| compound | symmetry | method | remark | result | measured |
|---|---|---|---|---|---|
| Tl2SeO4 | Pnma | MS2 | it relaxed far from the starting structure | elastic stiffness coefficient c33 33.3 GPa; elastic stiffness coefficient c44 5.5 GPa; elastic stiffness coefficient c66 6.3 GPa | - |
| MgCoNi2C | P4/mmm | r²SCAN | - | elastic stiffness coefficient c33 425.3 GPa; elastic stiffness coefficient c44 82.87 GPa; Hill-averaged Poisson ratio 0.304; polycrystalline longitudinal sound velocity 6.922 km s⁻¹; transverse sound velocity vt of the polycrystalline aggregate 3.674 km s⁻¹; θD from elastic constants 555.2 K | - |
| hexagonal MnNbAl | P6_3/mmc, no. 194 | HSEsol | - | elastic stiffness coefficient c33 210.0 GPa; elastic stiffness coefficient c44 56.10 GPa; largest local magnetic moment (spin contribution) 3.872 μ_B; Hill-averaged Poisson ratio 0.241; polycrystalline longitudinal sound velocity 6.009 km s⁻¹; transverse sound velocity vt of the polycrystalline aggregate 3.508 km s⁻¹ | - |
| AlTaNi2 | P4/mmm | GGA-PBEsol | - | elastic stiffness coefficient c33 281.7 GPa; elastic stiffness coefficient c44 133.6 GPa; Hill-averaged Poisson ratio 0.317; polycrystalline longitudinal sound velocity 5.421 km s⁻¹; transverse sound velocity vt of the polycrystalline aggregate 2.806 km s⁻¹; θD from elastic constants 400.3 K | AlTaNi2 (Fm-3m): Debye temperature = 299 K (calorimetric, low-temperature specific heat) |
| trigonal IrAg2CuAl4 | P3m1, no. 156 | GGA-PBEsol | - | elastic stiffness coefficient c33 195.5 GPa; elastic stiffness coefficient c44 31.83 GPa; Hill-averaged Poisson ratio 0.361; polycrystalline longitudinal sound velocity 4.898 km s⁻¹; transverse sound velocity vt of the polycrystalline aggregate 2.283 km s⁻¹; θD from elastic constants 306.9 K | - |
| trigonal Al2TeSe | P3m1, no. 156 | rev-vdW-DF2 | - | elastic stiffness coefficient c33 31.01 GPa; elastic stiffness coefficient c44 9.24 GPa; Hill-averaged Poisson ratio 0.242 | - |
| rocksalt CaTe | Fm-3m, no. 225 | r2SCAN+D4 | - | elastic stiffness coefficient c33 94.5 GPa; elastic stiffness coefficient c44 20.9 GPa; elastic stiffness coefficient c66 20.9 GPa | - |
| HfSeH2 | R3m | HSE | - | elastic stiffness coefficient c33 245.7 GPa; elastic stiffness coefficient c44 57.93 GPa; Hill-averaged Poisson ratio 0.223; polycrystalline longitudinal sound velocity 4.889 km s⁻¹; transverse sound velocity vt of the polycrystalline aggregate 2.919 km s⁻¹; θD from elastic constants 421.0 K | - |
| tetragonal GaAlPSb | P-4m2, no. 115 | GGA-PBEsol | - | elastic stiffness coefficient c33 101.6 GPa; elastic stiffness coefficient c44 45.66 GPa; Hill-averaged Poisson ratio 0.263; Vickers hardness HV from an empirical formula 5.616 GPa; polycrystalline longitudinal sound velocity 5.213 km s⁻¹; transverse sound velocity vt of the polycrystalline aggregate 2.956 km s⁻¹ | - |
| NaCdSb | P4/nmm | GGA-PBEsol | - | elastic stiffness coefficient c33 49.88 GPa; elastic stiffness coefficient c44 10.64 GPa; Hill-averaged Poisson ratio 0.320; polycrystalline longitudinal sound velocity 2.989 km s⁻¹; transverse sound velocity vt of the polycrystalline aggregate 1.538 km s⁻¹; θD from elastic constants 171.3 K | NaCdSb (Pnma): longitudinal speed of sound = 2.84 km/s (at room temperature, by ultrasonic echoes), transverse speed of sound = 1.564 km/s (ceramic, measured speed of sound) |
| monoclinic NbSe3 | P2_1/m, no. 11 | revPBE+D3 | - | elastic stiffness coefficient c33 133 GPa; elastic stiffness coefficient c44 37.9 GPa; elastic stiffness coefficient c66 31.8 GPa | - |
| rhombohedral In4NAs2Bi | R3m, no. 160 | GGA-PBEsol | - | elastic stiffness coefficient c33 101.2 GPa; elastic stiffness coefficient c44 14.91 GPa; Hill-averaged Poisson ratio 0.359; polycrystalline longitudinal sound velocity 3.437 km s⁻¹; transverse sound velocity vt of the polycrystalline aggregate 1.613 km s⁻¹; θD from elastic constants 180.7 K | - |